DFT results

PBEsol gives tetragonal YC$_{2}$ [I4/mmm] a cell length a of 3.625 Å, a c of 6.149 Å, a volumetric mass density of 4.643 g/cm³, a ⟨d$_{NN}$⟩ of 1.675 Å, a shortest Y–X distance (X in the first shell) of 2.424 Å and a d$_{max}$ from Y to its first coordination shell of 2.644 Å. When it is measured, a = 3.677, c = 6.188 Å (diffraction) and the density is 4.528 g/cm³ (CaC2 type).
PBE predicts that In substituting for Al (In$_{\mathrm{Al}}$) (next to 1 N) in Al3 Ga1 N3 P1 [P3m1] (1 out of 12) has a cell length a of 3.321 Å, a c of 11.12 Å, a mean dopant–nearest-neighbour distance of 2.172 Å and a relative change in mean atomic volume of 1.745 %.